{"compound": "rock-salt RbF", "space_group": "Fm-3m", "method": "r²SCAN", "ΔE (zinc blende − this structure) [meV atom⁻¹]": 122}
{"compound": "HZO", "space_group": "Pc", "system": "O self-interstitial, ordered alloy phase", "method": "HSE06", "metastable donor level (0/+1) above Ev [eV]": 0.80, "metastable donor level (0/+1) below Ec [eV]": 4.78, "metastable acceptor level (−1/0) above Ev [eV]": 2.89, "metastable acceptor level (−1/0) below Ec [eV]": 2.69, "metastable double acceptor level (−2/−1) above Ev [eV]": 1.74, "metastable double acceptor level (−2/−1) below Ec [eV]": 3.85}
{"compound": "Cl1 O2 Rb1", "space_group": "Cmcm", "system": "shear strain of +3.6% between the [001] and [100] directions", "method": "r2SCAN+D4", "computed energy band gap [eV]": 2.9}
{"compound": "YAu2Bi", "space_group": "Fm-3m", "method": "r²SCAN", "reflectance trough wavelength [nm]": 580, "reflectance R(λ_dip) [%]": 62}
{"compound": "Ba1 F8 Mo2", "space_group": "Immm", "method": "r2SCAN+U", "E above hull [meV atom⁻¹]": 43, "crystallographic density Dx [g cm⁻³]": 4.95}
{"compound": "C₁₀H₁₀Cl₂", "space_group": "P2₁", "method": "r2SCAN+rVV10", "electron band mass [mₑ]": 1.60}
{"compound": "Y3Pd2Ag3", "space_group": "P-62m", "method": "r²SCAN", "mean Y Bader volume [Å3]": 15.7, "mean Pd Bader volume [Å3]": 25.1, "mean Ag Bader volume [Å3]": 25.6}
{"compound": "Zr2Sn2PtS10", "space_group": "P-3m1", "method": "HSE06+D3(BJ)", "lowest zone-centre optic mode frequency (negative when imaginary) [cm^-1]": 19.47}
{"compound": "Al9 Ir3 Sc2", "space_group": "C2/c", "method": "r²SCAN", "resistivity × MFP, worst axis [×10⁻¹⁶ Ω m²]": 41.4}
{"compound": "SrGe2B2O8", "space_group": "Pnma", "method": "r²SCAN", "bulk modulus B0 [GPa]": 95}
{"compound": "CuBS₂(101) on an indium niobate (010) substrate", "method": "r2SCAN+rVV10 with HSE06 band edges", "band offset VBM(CuBS₂) − VBM(InNbO₄) [eV]": 2.73, "band offset CBM(CuBS₂) − CBM(InNbO₄) [eV]": 0.60}
{"compound": "potassium hydrogen disulfate", "space_group": "P2₁/c", "method": "r²SCAN", "bulk modulus B0 [GPa]": 17}
{"compound": "Sr3Pd2Au2Ge4", "space_group": "Immm", "method": "r²SCAN", "D(EF) [per eV per atom]": 0.53}
{"compound": "CaRh2P2", "space_group": "I4/mmm", "method": "r²SCAN", "unscreened intraband plasma energy [eV]": 3.08, "smallest eigenvalue of the unscreened plasma frequency tensor [eV]": 2.46, "lowest plasmon frequency [eV]": 17.16, "plasmonic figure of merit −ε′/ε″ at 633 nm": 0.03, "absorptance averaged over the solar spectrum in the opaque limit [%]": 48, "daylight transmittance of a 10 nm film [%]": 32}
{"compound": "Cd2 Fe3 Si1", "space_group": "R3̄m", "system": "(0001) biaxial strain, ε∥ = +2.4%, ε⊥ = 0", "method": "PBEsol", "remark": "without LO-TO splitting", "highest-frequency Γ mode without LO–TO splitting [cm^-1]": 391}
{"compound": "NiWB2", "space_group": "Pm", "method": "PBEsol+DMFT", "largest paramagnetic-state d-shell local moment at long times [μB]": 0.065, "max. instantaneous d moment [μB]": 1.065, "mass enhancement factor": 1.110}
{"compound": "interface between V₃Bi and hafnium oxide", "method": "r2SCAN with HSE06 band edges", "remark": "a learned potential made the glass; doubtful", "φBp [eV]": 3.96}
{"compound": "UTi2O6", "space_group": "C2/m", "method": "OFR2", "magnetic moment per atom [Bohr magnetons per atom]": 0.2}
{"compound": "cadmium sulphide", "space_group": "R3m", "method": "HSE06", "computed minimum direct band gap [eV]": 2.21, "computed fundamental gap including spin–orbit effects [eV]": 2.19, "expt.": "CdS (P63mc): band gap = 2.42 eV; CdS (phase not stated): band gap = 2.4 eV (bulk macrocrystals)"}
{"compound": "Mg1 Mn3 O8 Ti1", "space_group": "C2/m", "method": "r2SCAN+U", "band gap pressure coefficient [meV/GPa]": -64.4, "computed derivative of the band gap with respect to ln V [eV]": 6.00, "computed slope of the minimum direct gap vs. ln(V/V0) [eV]": 6.05, "d ln μ/d ln V of the magnetic moment μ": 0.26, "bulk modulus [GPa]": 93.2}
{"compound": "Ca5 Sn2", "space_group": "Cccm", "method": "r²SCAN", "absorptance averaged over the solar spectrum in the opaque limit [%]": 52, "daylight transmittance of a 10 nm film [%]": 23, "width of the photon-energy range with hyperbolic dispersion [eV]": 0.00, "average interband dielectric loss factor ε″ over the 800–2500 nm band": 11}
{"compound": "BaZnGeSe4", "space_group": "Ama2", "system": "at 300 K", "method": "r2SCAN+rVV10", "median velocity of phonons carrying heat along the worst-conducting direction [km/s]": 1.3, "median lifetime of heat-carrying phonons along the direction of lowest thermal conductivity [ps]": 24}
{"compound": "SrAl2As2", "space_group": "P63/mmc", "method": "r²SCAN", "lowest zone-centre optic mode frequency (negative when imaginary) [cm^-1]": 47.98}
{"compound": "Au7 Cu3", "space_group": "C2/m", "method": "r²SCAN", "D(EF) [per eV per atom]": 0.27}